First-principles data

* Pb$_2$SnS$_3$ (No. 164): DFT-LDA V/N 24 A^3/atom
* L12 Pt$_3$Ag (No. 221): EAM (force field) (remark: without LO-TO splitting) maximum zone-center phonon frequency (no LO-TO splitting) 188 1/cm
* LiTaOCl$_4$ (No. 12), temperature: 300: self-consistent phonons (a learned potential corrected by r²SCAN+rVV10, on DFT's structure as the potential relaxed it when warm) static ω$_{min}$ in the supercell (SCPH, r2SCAN-corrected ML potential, T = 300 K) 26 1/cm, lowest static phonon frequency among unit-cell-doubling modes at 300 K from SCPH using an r²SCAN-corrected interatomic potential 26 1/cm, static frequency of the lowest Γ-point optical phonon at 300 K from SCPH with an r2SCAN-corrected potential 47 1/cm, static frequency of the softest zone-centre optic mode, when that mode is polar, from SCPH at 300 K using an r²SCAN-corrected interatomic potential 47 1/cm, anharmonicity measure σ including zero-point motion at 300 K from SCPH with an r2SCAN-corrected potential 0.32, SCPH atomic volume at 300 K using an r2SCAN-corrected potential 21.16 A^3/atom
* LaSn2Pb (P4/mmm): PET-OMAD-S (machine-learned potential) formation energy -0.5 eV per atom
* ordered CuI$_{0.5}$Cl$_{0.5}$ (No. 115): GFN1-xTB (tight binding) V/N 25 A^3/atom
* UO3 (Pnma), no spin: r2SCAN meta-GGA G 39 GPa, modulus of elasticity in tension 99 GPa
* BaPd$_2$P$_2$ (No. 139): PET-OMAD-S (machine-learned potential) (remark: without LO-TO splitting) maximum zone-center phonon frequency (no LO-TO splitting) 288 1/cm
* zinc-blende CdSe (F-43m), -2.4% uniaxial strain along [001]: GW (G0W0 from PBE) computed E$_g$^dir 1.204 eV [experiment: unstrained CdSe (zincblende, F-43m): band gap = 1.68 eV (298 K)]
* PdAg$_4$Zn$_4$In (No. 99): PBEsol, at 300 K with vibrations finite-temperature volume V at 300 K (DFT-PBEsol, vibrations included) 15.95 A^3/atom
* hcp Ag (P63/mmc): GFN1-xTB (tight binding) min. optical phonon freq. at Γ (imag. as negative) 65.74 1/cm
* antiperovskite Ni$_3$CdN: SevenNet-l3i5 (machine-learned potential) V/N 11 A^3/atom [experiment: volume = 11.40 Å³/atom (diffraction)]
* ScCl3 (R-3): r²SCAN+rVV10 V/N 26 A^3/atom [experiment: volume = 26.11 Å³/atom (293 K, diffraction)]
* BeCN$_2$ (No. 122): r2SCAN meta-GGA ρ$_{calc}$ 2.16 g/cm3, E$_{coh}$ 5.78 eV per atom
* NiIrO3 (P-1): r²SCAN+U V/N 10 A^3/atom
* w-aluminum nitride, under 1.5 GPa pressure: optB88-vdW computed energy band gap 4.4 eV [experiment: AlN (wurtzite, P63mc) at ambient pressure: band gap = 6.0 eV (300 K)]
* HfPSe (No. 129): r2SCAN meta-GGA ρ$_{calc}$ 7.96 g/cm3, E$_{coh}$ 5.29 eV per atom, electronic density of states at the Fermi level N(E$_F$) 0.238 per eV per atom
* BiBeHBO$_4$(OH) (No. 1): r²SCAN+rVV10 net magnetization 0.0 μB/atom
* Rb3RuO4 (I-42m): r2SCAN meta-GGA ρ$_{calc}$ 4.09 g/cm3, energy above the convex hull of competing phases 56 meV/atom, E$_{coh}$ 3.87 eV per atom
* LiNiMn$_2$O$_6$ (No. 146): r²SCAN+U formation energy -1.7 eV per atom
* half-Heusler TiRuSb (No. 216): r2SCAN meta-GGA formation energy -0.5 eV per atom
* LiF (Fm-3m), (001) surface, 9.8 Å film: PBE+D3(BJ) computed E$_g$^dir 7.336 eV [experiment: bulk LiF (Fm-3m): band gap = 14.0 eV (approximate value)]
* CaZrS3 (R3c): HSE06 hybrid DFT computed energy band gap 2.4 eV
* beta-brass (CuZn): isotropic Eliashberg theory in PBEsol superconducting transition temperature from isotropic Eliashberg theory 0.0 K
* LiNiN (No. 187): DFT (PBEsol) net magnetization 0.0 μB/atom